Laboratory data

- FeC2N4H2 (Pnnm, Z = 2, 293 K, diffraction): unit cell volume (experimental) 195.2 Å³, or 10.84 Å³ per atom
- HS3N (Pnma, 40 atoms per cell, diffraction): unit cell volume (experimental) 748.1 Å³, or 18.70 Å³ per atom
- Zn2PN3 (Cmc21, Z = 4, powder X-ray diffraction): unit cell volume (experimental) 252.9 Å³, or 10.54 Å³ per atom
- CdH3C5O5 (C2/c, 112 atoms per cell, 293 K, diffraction): unit cell volume (experimental) 1152 Å³, or 10.29 Å³ per atom
- NiCr2O4 (tetragonally distorted spinel, I41/amd, 28 atoms per cell, powder, 77 K, body-centred tetragonal cell, neutron diffraction): unit cell volume (experimental) 282 Å³, or 10.07 Å³ per atom
- K2ReCl6 (Fm-3m, Z = 4, 120 K, neutron powder diffraction): unit cell volume (experimental) 930.5 Å³, or 25.85 Å³ per atom
- Ca3Mg2Ni13 (R-3m, hexagonal axes, Z = 3, X-ray diffraction): unit cell volume (experimental) 776.5 Å³, or 14.38 Å³ per atom
- LaC2 (cubic, KCN type, Fm-3m, 12 atoms per cell, 1333 K, neutron diffraction): unit cell volume (experimental) 218.2 Å³, or 18.18 Å³ per atom
- LaNi5P3 (Cmcm, 36 atoms per cell, diffraction): unit cell volume (experimental) 490.4 Å³, or 13.62 Å³ per atom
- U3Ni3Sn4 (cubic Y3Au3Sb4-type, I-43d, Z = 4, single crystal, single-crystal X-ray diffraction): unit cell volume (experimental) 819.4 Å³, or 20.49 Å³ per atom
- NaF (halite type, Fm-3m, Z = 4): unit cell volume (experimental) 98.23 Å³, or 12.28 Å³ per atom
- Cs2LiGdBr6 (elpasolite (cubic K2NaAlF6 type), Fm-3m, 40 atoms per cell, powder X-ray diffraction): unit cell volume (experimental) 1367 Å³, or 34.16 Å³ per atom
- K2ReH9 (P-62m, 36 atoms per cell, diffraction): unit cell volume (experimental) 440.3 Å³, or 12.23 Å³ per atom
- HfCr2 (Fd-3m, Z = 8): unit cell volume (experimental) 364 Å³, or 15.17 Å³ per atom
- LaCuSeO (P4/nmm, Z = 2, diffraction): unit cell volume (experimental) 145.5 Å³, or 18.19 Å³ per atom
- NaNiAsO4 (R-3, hexagonal axes, Z = 6): unit cell volume (experimental) 562.8 Å³, or 13.40 Å³ per atom